tetragonal CaLa2PtO (space group P4/mmm)
functional: PBEsol
resistivity times mean free path, ρλ (in the basal plane): 13.10 10⁻¹⁶ Ω m²
resistivity times mean free path, ρλ (along c): 10.56 10⁻¹⁶ Ω m²
Poisson's ratio (Hill average): 0.336
longitudinal speed of sound in a polycrystal: 3.955 km/s
transverse speed of sound in a polycrystal: 1.968 km/s
elastic Debye temperature: 234.2 K

monoclinic MgSc2S4 (magnesium scandium sulfide) (space group C2/m)
functional: r2SCAN
volume: 20.5 Å³/atom
observed: MgSc2S4 (Fd-3m): volume 21.43 Å³/atom (diffraction)

Ca5Ni6Ge6 (space group Im-3m)
functional: r2SCAN
unscreened plasma energy of free electrons: 3.56 eV
lowest plasmon: 14.61 eV
sunlight absorbed by an opaque piece: 51 %
daylight through a 10 nm film: 31 %
mean interband ε2 from 800 to 2500 nm: 21

triclinic Ba4Pd3O9 (space group P1)
functional: r2SCAN
mean Bader charge (Ba): 1.58 e
mean Bader charge (Pd): 1.18 e
mean Bader charge (O): -1.10 e

tetragonal Cs2HgPtCl6 (space group I4/mmm)
functional: r²SCAN+rVV10
electrons per atom (filled shells, Cl 3p): 5.5
band centre from the valence band top (filled shells, Cl 3p): -2.89 eV

rhombohedral La4Y3ScTe8 (space group R-3m)
functional: r²SCAN+rVV10
elastic constant (C11): 96.9 GPa
elastic constant (C12): 35.5 GPa
elastic constant (C13): 58.7 GPa
elastic constant (C33): 77.7 GPa
elastic constant (C44): 52.7 GPa
elastic constant (C14): -29.3 GPa

rhombohedral Ti3V3Au2 (space group R32)
functional: r2SCAN
volume: 15.6 Å³/atom

InB2N3 (space group P63/m)
functional: HISS
calculated band gap: 3.74 eV

trigonal Cu5Zn4Al (space group P-3m1)
functional: r2SCAN
magnetic moment: 0.00 μB/atom

MgMnInCl5 (space group C2/c)
functional: r²SCAN+U+rVV10
electron density of states mass: 3.9 m_e
effective density of conduction states at 300 K: 1.9e+20 per cm³
distance to the next conduction band of its spin: 0.00 eV
hole mass: 1.5 m_e
hole density of states mass: 1.8 m_e
effective density of valence states at 300 K: 6.3e+19 per cm³

triclinic C12H12CdN12 (space group P-1), conduction-band electrons
functional: r²SCAN with spin–orbit coupling
Seebeck coefficient at 600 K (doping 1e+18 per cm³): -730 μV/K
Seebeck coefficient at 600 K (doping 1e+19 per cm³): -532 μV/K
Seebeck coefficient at 600 K (doping 1e+20 per cm³): -333 μV/K
Seebeck coefficient at 600 K (doping 1e+21 per cm³): -137 μV/K

monoclinic Fr2SnTe2Se (space group C2/m)
functional: r²SCAN+rVV10
field gradient Vzz (Sn): -12.0 ×10²¹ V/m²
field gradient's asymmetry (Sn): 0.78
field gradient Vzz (Se): -30.9 ×10²¹ V/m²
field gradient's asymmetry (Se): 0.34